r²SCAN predicts that Zr4FePt [P4/mcc] has an energy above hull of 68 meV/atom, a cohesive energy of 5.92 eV/atom, a states at Fermi level of 1.27 per eV per atom, an unenhanced Sommerfeld coefficient of 17.88 mJ/(mol K²), a density of 8.63 g/cm³ and a formation energy with spin-orbit coupling of -0.404 eV/atom.
PBEsol+DMFT predicts that the (0001) facet of Ti6Al2O [P-3m1] (film 9.3 angstroms in thickness) has an electronic heat capacity coefficient γ of 58.023 mJ/(mol K²).
r²SCAN gives Zr2AlSn [P2_1/m] an energy above hull of 89 meV/atom, a cohesive energy of 5.11 eV/atom, a states at Fermi level of 0.46 per eV per atom, an unenhanced Sommerfeld coefficient of 4.36 mJ/(mol K²), a density of 6.36 g/cm³ and a formation energy with spin-orbit coupling of -0.556 eV/atom.
PBEsol+DMFT predicts that Sc2MnGaC [C2/m] has an electronic heat capacity coefficient γ of 6.230 mJ/(mol K²).
r2SCAN+rVV10 gives RbPaSe2 [R-3m] an energy above hull of 33 meV/atom, a cohesive energy of 4.81 eV/atom, a states at Fermi level of 0.43 per eV per atom, an unenhanced Sommerfeld coefficient of 4.08 mJ/(mol K²), a density of 6.47 g/cm³ and a formation energy with spin-orbit coupling of -1.531 eV/atom.
PBEsol+DMFT predicts that Ti6PtAl [Pm-3] has an electronic heat capacity coefficient γ of 36.720 mJ/(mol K²).
a learned potential, harmonic, at constant volume, without any electrons' part, on a structure that the potential relaxed and DFT didn't gives BiMoO4 [Cmcm] a harmonic heat capacity at 298 K by a learned potential of 117.0 J/(mol K).
r²SCAN predicts that Ti3TaMo [C2/m] has an energy above hull of 55 meV/atom, a cohesive energy of 5.55 eV/atom, a states at Fermi level of 1.17 per eV per atom, an unenhanced Sommerfeld coefficient of 13.75 mJ/(mol K²), a density of 8.26 g/cm³ and a formation energy with spin-orbit coupling of -0.027 eV/atom.
PBEsol+DMFT predicts that RhSn2 [I4/mcm] has an electronic heat capacity coefficient γ of 2.886 mJ/(mol K²).
harmonic phonons in HSE06 (with PBEsol+U's Born charges) predicts that AgV2O6 [P-1] has a vibrational entropy at 298 K by HSE06 of 180.9 J/(mol K), a harmonic heat capacity at 298 K by HSE06 of 163.8 J/(mol K), a ratio of the lowest phonon gap's upper edge to its lower (1 if there is no gap) by HSE06 of 1.07, a highest phonon at Γ without the LO shift by HSE06 of 1012 cm⁻¹, a most imaginary phonon (negative, or 0 if there is none) by HSE06 of 0 cm⁻¹ and a lowest optical phonon at Γ (negative if imaginary) by HSE06 of 93 cm⁻¹.
r²SCAN predicts that La2MnNi3As4 [P-4m2] has an energy above hull of 36 meV/atom, a cohesive energy of 4.57 eV/atom, a states at Fermi level of 0.38 per eV per atom, an unenhanced Sommerfeld coefficient of 9.0 mJ/(mol K²) and a density of 7.59 g/cm³.
r²SCAN predicts that PNO [I212121] has a lowest optical phonon at the zone centre (negative if imaginary) of 230.6 cm⁻¹, a mean linear thermal expansion coefficient at 300 K of 5.921 10⁻⁶/K, a mean Grüneisen parameter at 300 K of 0.522, a heat capacity at constant pressure at 300 K of 40.95 J/(mol K) and an entropy at 298.15 K of 33.06 J/(mol K).
r²SCAN gives Ca3Pd4Bi2 [C2/m] an energy above hull of 78 meV/atom, a cohesive energy of 3.73 eV/atom, a states at Fermi level of 0.26 per eV per atom, an unenhanced Sommerfeld coefficient of 5.49 mJ/(mol K²), a density of 7.52 g/cm³ and a formation energy with spin-orbit coupling of -0.675 eV/atom.
r2SCAN+rVV10 predicts that PtBi2 [Pnnm] has an energy above hull of 0.0 meV/atom, a cohesive energy of 4.01 eV/atom, a states at Fermi level of 0.42 per eV per atom, an unenhanced Sommerfeld coefficient of 2.97 mJ/(mol K²), a density of 12.83 g/cm³ and a formation energy with spin-orbit coupling of -0.196 eV/atom. Experiment gives PtBi2 (Pa-3) a Sommerfeld coefficient of 2.001 mJ/(mol K²) (by relaxation calorimetry, on a single crystal). Experiment gives PtBi2 (pyrite, Pa-3) a density of 13.526 g/cm³ (298 K).
r²SCAN gives ScHfAl2 [P4/mmm] an energy above hull of 86 meV/atom, a cohesive energy of 4.78 eV/atom, a states at Fermi level of 0.51 per eV per atom, an unenhanced Sommerfeld coefficient of 4.84 mJ/(mol K²), a density of 6.07 g/cm³ and a formation energy with spin-orbit coupling of -0.389 eV/atom.
r2SCAN+rVV10 predicts that rubidium hexachlorostannate (Rb2SnCl6) [Fm-3m] has an isochoric heat capacity (50 K) of 99.9 J/(mol K), an isochoric heat capacity (100 K) of 158.4 J/(mol K), an isochoric heat capacity (200 K) of 200.7 J/(mol K), an isochoric heat capacity (298 K) of 213.3 J/(mol K), an isochoric heat capacity (600 K) of 221.4 J/(mol K) and an isochoric heat capacity (1000 K) of 223.2 J/(mol K).
r²SCAN gives Nb2CS MAX phase an isochoric heat capacity (50 K) of 14.8 J/(mol K), an isochoric heat capacity (100 K) of 41.2 J/(mol K), an isochoric heat capacity (200 K) of 69.2 J/(mol K), an isochoric heat capacity (298 K) of 82.0 J/(mol K), an isochoric heat capacity (600 K) of 94.4 J/(mol K) and an isochoric heat capacity (1000 K) of 97.6 J/(mol K).
r2SCAN+rVV10 gives amorphous As38Se36Te26 (remark: a learned potential made the glass) a vibrational entropy at 300 K of 5.33 k_B per atom and a zero-point energy of 23.6 meV/atom.
r²SCAN predicts that PdSn with 2/12 substitution of Pd atoms by Au has a volume change on forming from the elements of -4.40 %, a heat of formation of -0.496 eV/atom and an energy above competing phases of 0.015 eV/atom.
r²SCAN gives CdSiP2 [I-42d] an isochoric heat capacity (50 K) of 21.2 J/(mol K), an isochoric heat capacity (100 K) of 43.2 J/(mol K), an isochoric heat capacity (200 K) of 72.4 J/(mol K), an isochoric heat capacity (298 K) of 84.8 J/(mol K), an isochoric heat capacity (600 K) of 95.6 J/(mol K) and an isochoric heat capacity (1000 K) of 98.4 J/(mol K).
r2SCAN+rVV10 gives Pt2VSe6 [P2_1/m] an energy above hull of 60 meV/atom, a cohesive energy of 4.23 eV/atom, a states at Fermi level of 0.16 per eV per atom, an unenhanced Sommerfeld coefficient of 3.42 mJ/(mol K²), a density of 7.64 g/cm³ and a formation energy with spin-orbit coupling of -0.517 eV/atom.
r2SCAN+rVV10 predicts that Y4P2Se [R-3m] has an energy above hull of 41 meV/atom, a cohesive energy of 5.58 eV/atom, a states at Fermi level of 0.38 per eV per atom, an unenhanced Sommerfeld coefficient of 6.30 mJ/(mol K²) and a density of 4.68 g/cm³.
r²SCAN gives Sr2Pd12Si7 [P-6] an energy above hull of 12 meV/atom, a cohesive energy of 4.80 eV/atom, a states at Fermi level of 0.45 per eV per atom, an unenhanced Sommerfeld coefficient of 22.3 mJ/(mol K²) and a density of 8.13 g/cm³.
PBEsol predicts that RuAl2 [I4/mmm] has a lowest optical phonon at the zone centre (negative if imaginary) of 252.4 cm⁻¹, a mean linear thermal expansion coefficient at 300 K of 8.092 10⁻⁶/K, a thermal expansion coefficient across the c axis at 300 K of 6.538 10⁻⁶/K, a thermal expansion coefficient along the c axis at 300 K of 11.20 10⁻⁶/K, a mean Grüneisen parameter at 300 K of 1.668 and a heat capacity at constant pressure at 300 K of 65.22 J/(mol K). In experiments on RuAl2 (orthorhombic TiSi2 type, Fddd), the heat capacity is 62.01 J/(mol K) (ceramic, 300 K, laser flash).